First-principles data

compound  symmetry  system  functional  remark  result  experimental value
trigonal ScSiTe₃  P3̄1m  temperature: 600 K  r2SCAN+rVV10  -  median vg of heat-carrying phonons along the κ_max direction 1.7 km/s; τ_median of heat carriers along the axis of largest κ 13 ps  -
monoclinic Na₂Cr(CO₃)(PO₄)  P2₁/m  -  r2SCAN+U  -  V/N 12.2 Å³ per atom  -
monoclinic CaYAuTe₃  C2/m  -  r2SCAN+rVV10  -  computed bandgap 0.00 eV  -
Ga4Al3As7  C2  C2 order with 48% unlike pairs  PBEsol  -  V/N 23.0 Å³ per atom  -
IrCuZn2  Pmmn  -  r²SCAN  -  Ir 5d orbital occupancy per atom 8.6; occupied Ir 5d band centre relative to EF -2.48 eV; Cu 3d orbital occupancy per atom 9.8; occupied Cu 3d band centre relative to EF -3.08 eV; Zn 3d orbital occupancy per atom 10; occupied Zn 3d band centre relative to EF -7.37 eV  -
monoclinic TaNO  C2/m  -4.5% [001] uniaxial strain  HSE06+BSE  -  Eb (lowest direct exciton) 0.283 eV; energy of the first bright exciton 3.221 eV; n_BSE(589 nm) 2.788  -
triclinic Ba₂UO₂(PO₄)₂  P1̄  -  r²SCAN  -  mean Bader effective charge QB of Ba 1.71 e; mean Bader effective charge QB of U 3.07 e; mean Bader effective charge QB of P 3.86 e; mean Bader effective charge QB of O -1.42 e  -
amorphous SiO₂/predominantly crystalline HfO₂ with an oxide layer of 75% boron and 25% lutetium  -  -  r²SCAN  a learned potential made the glass  ΔVt -0.133 V; thickness gain 2.232 Å; energy per cation relative to the crystalline oxide 0.107 eV  -
tetragonal Al₂GeTe  I4̄2d  -  r2SCAN+rVV10 and r2SCAN  signs depend on the cell's orientation  piezoelectric strain constant d14 4.4 pC/N; piezoelectric strain constant d36 4.5 pC/N  -
trigonal W₂V₄C₅Si  P3m1  -  PET-OMat-S (machine-learned potential)  -  bulk elastic modulus 282 GPa  -
hexagonal Fe₃Al₂Ge  P6₃/mmc  -  r²SCAN  -  Drude plasma energy ħΩ_p 2.22 eV; Fermi velocity vF (rms) 2.80 ×10⁵ m/s; ρ0λ product 29.5 ×10⁻¹⁶ Ω m²; lowest Drude plasma frequency 2.19 eV; max. plasma freq. 2.28 eV; electrical resistivity times electron mean free path (ρ·λ) for transport along the best axis 27.8 ×10⁻¹⁶ Ω m²  -
diamond cubic Si  Fd-3m  N on Si's site next to Sb on Si's site  HSE06  shallow levels aren't counted  equilibrium charge state over the whole gap 0 e  -
junction between InAs and InSb₀.₁₈₇₅As₀.₈₁₂₅, (001) orientation, at the in-plane lattice constant of GaSb  -  -  HSE06 + SOC  -  electron barrier from InAs into InSb0.1875As0.8125 0.0588 eV; hole barrier from InAs into InSb0.1875As0.8125 -0.211 eV; computed band gap Eg of InAs 0.263 eV; computed band gap Eg of InSb0.1875As0.8125 0.111 eV  -
triclinic MnInF₄  P1̄  -  r2SCAN+U shifted to the HSE06 gap  -  RI (long-wavelength limit) 1.79; ε_inf 3.21; 589 nm refractive index 1.87; long-wavelength birefringence 0.231; refractive-index anisotropy at 589 nm 0.336; V-number 12  -
orthorhombic TiMo₃B₄  Pmm2  -  HSE06  -  wavenumber of the lowest-lying optical phonon at the Brillouin zone centre (negative if imaginary) 164.0 cm^-1  -
tetragonal LuAsO₄  P4/nbm  -  PBEsol  -  V/N 11.1 Å³ per atom  LuAsO4 (I41/amd): volume 12.53 Å³/atom (diffraction)